Q: What does r2SCAN meta-GGA give for VRuSi in F-43m?
A: The density of states within about 0.2 eV of the Fermi level is 1.502 states/eV per atom and the mean Fermi velocity is 2.383 10⁵ m/s.

Task: estimate the DFT (PBEsol) result for Ta2NbCN2 in P-6m2.
Answer: lowest optical phonon at the zone centre (negative if imaginary) 122.9 cm⁻¹, resistivity from phonons at 300 K (in the basal plane) 14.77 μΩ cm, resistivity from phonons at 300 K (along c) 66.45 μΩ cm and electrons' mean free path at 300 K 7.420 nm

Q: What does r2SCAN+rVV10 give for NiAs-type TiTe?
A: The density is 6.92 g/cm³ and the cohesive energy is 4.42 eV/atom.

Q: What does r2SCAN meta-GGA give for LaPt2Si in Cmcm?
A: The volume is 20.0 Å³/atom.

Task: estimate the r2SCAN+rVV10 result for the (110) face of SrN₂ in I4/mmm, no. 139.
Answer: surface energy 0.59 J/m2

Task: estimate the DFT (PBEsol) result for HgTlBi in P3m1 (wavelength: 800, thickness: 10).
Answer: least plasma energy over polarisations 6.92 eV, reflectance at 800 nm 76 %, plasmonic quality −ε1/ε2 at 800 nm 0.94, lightness L* 86, redness a* 2 and yellowness b* -6

Q: What does r2SCAN+rVV10 give for PbSb2Te4 in R-3m?
A: The density is 6.87 g/cm³, the energy above competing phases is 7 meV/atom and the cohesive energy is 2.90 eV/atom.

Q: What does r2SCAN meta-GGA give for MgCO₃ in R32, no. 155?
A: The energy of formation is -2.13 eV/atom.
When MgCO3 (R-3c) is measured, the formation enthalpy is -1112 kJ/mol (298.15 K, aqueous solubility measurements).

Task: estimate the r2SCAN meta-GGA result for Ag2HgI4 in P-42m.
Answer: density 5.70 g/cm³, energy above competing phases -2 meV/atom and cohesive energy 1.94 eV/atom
Measurements on Ag2HgI4 (tetragonal, I-4) find a density of 6.1 g/cm³.

Task: estimate the DFT (PBEsol) result for BaGaGeH in P3m1, no. 156.
Answer: shear modulus (Hill average) 38.98 GPa, Young's modulus (Hill average) 92.54 GPa, elastic constant C11 123.0 GPa, elastic constant C12 22.72 GPa and elastic constant C13 27.16 GPa

Q: What does r2SCAN+rVV10 give for BaCa(O₂)₂ in C2/m, no. 12?
A: The volume is 14.1 Å³/atom.

Task: estimate the r2SCAN+rVV10 result for Pt₂Pb in I4/mmm, no. 139.
Answer: density 16.27 g/cm³, cohesive energy 5.16 eV/atom and states at Fermi level 0.402 per eV per atom